Simulation summary

formula	symmetry	case	functional	remark	result	expt.
Al<sub>6</sub>Ge<sub>5</sub>	R-3c	-	r2SCAN+rVV10	-	theoretical widest gap near the Fermi level 0.672 eV; theoretical gap between filled and empty levels 0.672 eV	-
Tl<sub>2</sub>BiSbS<sub>4</sub>	Imma	-	r2SCAN+rVV10	-	colour CIELAB (L*) 75; colour CIELAB (a*) 1; colour CIELAB (b*) -7; colour CIELAB (C*) 7	-
Hg<sub>3</sub>In<sub>3</sub>As<sub>2</sub>PSe<sub>3</sub>	Cm	-	PET-MAD-S 1.6 (machine-learned potential)	-	lowest optical phonon at the zone centre (negative if imaginary) 25.80 cm⁻¹	-
Zr<sub>3</sub>MnB<sub>7</sub>	Cmcm	-	r²SCAN	-	plasma frequency 3.00 eV; rms Fermi velocity 4.10 ×10⁵ m/s; resistivity times mean free path 23.6 ×10⁻¹⁶ Ω m²; lowest plasma frequency 2.76 eV; highest plasma frequency 3.31 eV; resistivity times mean free path along best axis 20.1 ×10⁻¹⁶ Ω m²	-
CuZn2GaS4	I-42m	(001) surface, ending in half a plane of Zn over 2 S	r²SCAN	-	tensile surface stress averaged over directions -0.2 N/m	-
AgBiS<sub>2</sub>	R-3m	-	r²SCAN	-	theoretical least direct gap 1.54 eV; theoretical band gap with spin-orbit coupling 0.37 eV	AgBiS2 (alloy, Fm-3m): band gap 0.98 eV (295 K, UV-Vis-NIR absorption)
InTe	R3m	electrons	r2SCAN + SOC	The undoped crystal's own electrons and holes change the coefficient by 10 μV/K or more up to 10¹⁸ per cm³ at 900 K, and the second set's often at heavier doping and lower temperature too. Those values hang on the gap, and on giving electrons and holes the same relaxation time. r2SCAN usually makes a gap too narrow. HSE06 gives these bands a gap of 0.90 eV	Seebeck coefficient at 300 K (doping 1e+18 per cm³) -446 μV/K; Seebeck coefficient at 300 K (doping 1e+19 per cm³) -252 μV/K; Seebeck coefficient at 300 K (doping 1e+20 per cm³) -94 μV/K; Seebeck coefficient at 300 K (doping 1e+21 per cm³) -31 μV/K	-
PaFeAsN	P4/nmm	-	r²SCAN	-	reflectance (450 nm) 34 %; reflectance (550 nm) 37 %; reflectance (633 nm) 51 %; reflectance (650 nm) 52 %	-
ScZrRuIr	F-43m	-	r²SCAN	-	volume 17.0 Å³/atom	-
Sr<sub>2</sub>Si<sub>5</sub>N<sub>8</sub>	Pmn2<sub>1</sub>	-	r²SCAN	signs depend on the cell's orientation	second-harmonic coefficient (d31) -1.76 pm/V; second-harmonic coefficient (d32) -0.91 pm/V; second-harmonic coefficient (d33) 0.07 pm/V	-
TlFeAlF<sub>6</sub>	C2	-	r2SCAN+U	-	electron effective mass 2.50 m_e	-
(10-11)-oriented RbTbSe<sub>2</sub> surface	R-3m	terminated by half a layer of Rb over Se, from the bulk band edges	HSE	4f levels left out	surface electron affinity 2.00 eV	-